Calculated properties

crystal; space group; method; linear specific heat coefficient at the r2SCAN level [mJ/(mol K²)]; experimental value
PtTe; R-3m, no. 166; r2SCAN with the coupling to phonons; 2.99; Sommerfeld coefficient = 3 mJ/(mol K²) (from 0.63 to 2.3 K, from the heat capacity, on a single crystal)